Values from experiment

composition, source, cell volume
"DySnPd (Pnma, Z = 4, diffraction)", experimental, "259.6 Å³, or 21.63 Å³ per atom"
"NiTiO3 (E2_2, R-3, hexagonal axes, Z = 6)", experimental, "305.9 Å³, or 10.20 Å³ per atom"
"K4RuN6O12 (R-3, hexagonal axes, Z = 3, diffraction)", experimental, "1101 Å³, or 15.96 Å³ per atom"
"TmAl3 (Pm-3m, Z = 1)", experimental, "73.77 Å³, or 18.44 Å³ per atom"
"CeCu2Ge2 (I4/mmm, 10 atoms per cell, 1.5 K, neutron powder diffraction)", experimental, "174.3 Å³, or 17.43 Å³ per atom"
"Pb(Fe3(OH)6(SO4)2)2 (plumbojarosite, R-3m, hexagonal axes, Z = 3)", experimental, "1557 Å³, or 10.17 Å³ per atom"
"Co3W3C (E9_3, Fd-3m, Z = 16)", experimental, "1335 Å³, or 11.92 Å³ per atom"
"PrMg3 (Fm-3m, 16 atoms per cell, diffraction)", experimental, "403.3 Å³, or 25.20 Å³ per atom"
"CeRh3 (Cu3Au type, Pm-3m, Z = 1)", experimental, "64.96 Å³, or 16.24 Å³ per atom"
"CuB2O4 (tetragonal, I-42d, Z = 12)", experimental, "745.1 Å³, or 8.87 Å³ per atom"
"ThGeO4 (I41/a, 24 atoms per cell, powder diffraction refinement)", experimental, "304.6 Å³, or 12.69 Å³ per atom"
"CaH4NClO5 (Pbca, 96 atoms per cell, diffraction)", experimental, "1196 Å³, or 12.46 Å³ per atom"
"TbN (Fm-3m, 8 atoms per cell, powder)", experimental, "119.2 Å³, or 14.91 Å³ per atom"
"LiCaAlF6 (LiCaAlF6 type, P-31c, 18 atoms per cell)", experimental, "208.3 Å³, or 11.57 Å³ per atom"
"EuBrO (P4/nmm, 6 atoms per cell, diffraction)", experimental, "123.4 Å³, or 20.57 Å³ per atom"
"Ce3Pd20Si6 (Fm-3m, Z = 4, polycrystal)", experimental, "1852 Å³, or 15.96 Å³ per atom"
"UCo2 (MgCu2 type, Fd-3m, 24 atoms per cell)", experimental, "343.3 Å³, or 14.30 Å³ per atom"
"CeAu2Si2 (ThCr2Si2 type, I4/mmm, 10 atoms per cell, X-ray powder diffraction)", experimental, "191.6 Å³, or 19.16 Å³ per atom"
"NiH14SO11 (P212121, 108 atoms per cell, 295 K, diffraction)", experimental, "951.8 Å³, or 8.81 Å³ per atom"
"Na3Li3Al2F12 (Ia-3d, Z = 8, diffraction)", experimental, "1781 Å³, or 11.13 Å³ per atom"
"Ni3N (hexagonal, P6322, 8 atoms per cell, recovered from 20 GPa and 2000 K, electron diffraction)", experimental, "79.48 Å³, or 9.94 Å³ per atom"
"Cd3Al2(SiO4)3 (garnet, Ia-3d, Z = 8)", experimental, "1651 Å³, or 10.32 Å³ per atom"
"Ca3Co2O6 (R-3c, hexagonal axes, Z = 6, powder X-ray diffraction)", experimental, "739.5 Å³, or 11.20 Å³ per atom"
"YTe (NaCl type, Fm-3m, Z = 4)", experimental, "226.4 Å³, or 28.30 Å³ per atom"
"Ag2PHO4 (P3112, Z = 3, diffraction)", experimental, "299.1 Å³, or 12.46 Å³ per atom"
"ZnPt(CN)4 (P42/mcm, 20 atoms per cell, single crystal, 291 K, single-crystal X-ray diffraction)", experimental, "386.4 Å³, or 19.32 Å³ per atom"
"CdO (rock salt, Fm-3m, Z = 4, X-ray diffraction)", experimental, "105.2 Å³, or 13.14 Å³ per atom"
"DySb (Fm-3m, 8 atoms per cell, diffraction)", experimental, "232.9 Å³, or 29.12 Å³ per atom"
"C4H2Br3 (P21/c, 36 atoms per cell, 100 K, diffraction)", experimental, "608.2 Å³, or 16.89 Å³ per atom"
"CdGa2Te4 (I-4, 14 atoms per cell, diffraction)", experimental, "438.4 Å³, or 31.32 Å³ per atom"
"NaWF6 (Fm-3m, Z = 4, powder X-ray diffraction)", experimental, "547.3 Å³, or 17.10 Å³ per atom"
"NdCoO3 (perovskite, Pm-3m, Z = 1)", experimental, "53.88 Å³, or 10.78 Å³ per atom"